Simulation summary

According to DFT-PBEsol, PtCsH$_2$ [Cmcm] (remark: without LO-TO splitting) has a top zone-centre optical mode of 1649 1/cm. At the HSE06 with spin–orbit coupling level, AlP/GaAs0.1875P0.8125 on AlP(001) shows a conduction band step from AlP to GaAs$_{0.1875}$P$_{0.8125}$ of 0.599 eV, a valence band step from GaAs$_{0.1875}$P$_{0.8125}$ to AlP of -0.749 eV, a calculated band gap E$_g$ of AlP of 2.250 eV and a calculated band gap E$_g$ of GaAs$_{0.1875}$P$_{0.8125}$ of 2.100 eV. Experiment gives GaS (P63/mmc) a volume of 21.57 Å³/atom (diffraction). At the r²SCAN+rVV10 level, gallium(II) sulfide [C2/m] shows a V/N of 22 Å³/atom. At the DFT-r2SCAN level, GaRu$_2$Y$_2$ [Immm] shows a formation energy from the elements of -0.5 eV/atom.